{"compound": "rhombohedral Ni3ZnY2", "space_group": "R-3m", "method": "DFT (PBEsol)", "ΔH_f [eV per atom]": -0.39}
{"compound": "tetragonal AuRbH2", "space_group": "I4/mcm", "method": "r2SCAN meta-GGA", "valence-band separation E_v1 − E_v2 [eV]": 0.88}
{"compound": "monoclinic FeY5", "space_group": "C2/m", "method": "r2SCAN meta-GGA", "ΔH_f [eV per atom]": 0.12}
{"compound": "orthorhombic Al2SrTe2Se2", "space_group": "Cccm", "method": "r2SCAN+rVV10", "average vibrational frequency of the strontium atoms [cm⁻¹]": 87, "average vibrational frequency of the aluminum atoms [cm⁻¹]": 298, "average vibrational frequency of the tellurium atoms [cm⁻¹]": 105, "average vibrational frequency of the selenium atoms [cm⁻¹]": 132}
{"compound": "rhombohedral Au4SrP2", "space_group": "R-3m", "method": "DFT-LDA", "DOS within ~0.2 eV of E_F [states/eV per atom]": 0.222}
{"compound": "trigonal MnAs2O6", "space_group": "P-31m", "method": "r2SCAN+U", "average Bader volume per Mn atom [Å^3]": 10.3, "average Bader volume per As atom [Å^3]": 5.8, "average Bader volume per O atom [Å^3]": 12.1}
{"compound": "tetragonal IrNi3Ca2Sb4", "space_group": "P-4m2", "method": "r2SCAN meta-GGA", "D_calc [g/cm^3]": 7.74}
{"compound": "orthorhombic Rb2TeF8", "space_group": "Imm2", "method": "r2SCAN meta-GGA", "d_NN(Te–F) [angstrom]": 1.93, "d_NN(Rb–F) [angstrom]": 2.72}
{"compound": "hexagonal AlPtZr", "space_group": "P-62c", "method": "r2SCAN meta-GGA", "ΔH_f [eV per atom]": -1.14}
{"compound": "TeO2", "space_group": "P-1", "method": "HSE06 hybrid DFT", "theoretical E_g [eV]": 3.81, "measured": "TeO2 (P41212): optical gap = 3.69 eV (from a Tauc plot for an indirect gap, at room temperature, by diffuse reflectance, on a powder)"}
{"compound": "monoclinic Zn3AsI3", "space_group": "Pm", "method": "r2SCAN meta-GGA", "min. optical phonon freq. at Γ (imag. as negative) [cm⁻¹]": 36.64, "⟨ε_∞⟩": 5.555, "long-wavelength refractive index n_∞ averaged over polarisation directions": 2.357}
{"compound": "tetragonal HgTa8", "space_group": "I4/mmm", "system": "+1.6% uniaxial strain along [110]", "method": "r2SCAN meta-GGA", "cell length a [angstrom]": 9.821, "c [angstrom]": 3.435, "D_calc [g/cm^3]": 16.53, "average nearest-neighbor distance [angstrom]": 2.836, "shortest Hg–neighbor distance in the first coordination shell [angstrom]": 2.909, "longest Hg bond length in the first coordination shell [angstrom]": 3.435}
{"compound": "CaAu2Ga", "space_group": "P63/mmc", "method": "r2SCAN meta-GGA", "lightness in the CIE L*a*b* color space": 85, "CIELAB red-green coordinate a*": -2, "b* coordinate in CIELAB colour space": 20, "C*": 20}
{"compound": "Y3Ni8Zn", "space_group": "R3m", "method": "r2SCAN meta-GGA", "lightness in the CIE L*a*b* color space": 80, "CIELAB red-green coordinate a*": 1, "b* coordinate in CIELAB colour space": 6, "C*": 6}
{"compound": "orthorhombic LaBa2TlO5", "space_group": "Cmc21", "method": "r2SCAN meta-GGA", "main component V_zz of the EFG tensor at Tl [×10²¹ V/m²]": -13.6, "EFG asymmetry (Tl)": 0.95, "main component V_zz of the EFG tensor at La [×10²¹ V/m²]": -16.0, "EFG asymmetry (La)": 0.66, "La quadrupolar coupling constant C_Q (absolute value) [MHz]": 79.5, "La NQR frequency ν_NQR (highest line) [MHz]": 16.2}
{"compound": "MnNiRuGe", "space_group": "F-43m", "method": "r2SCAN + spin-orbit coupling", "spin magnetization μ₀M [T]": 1.13}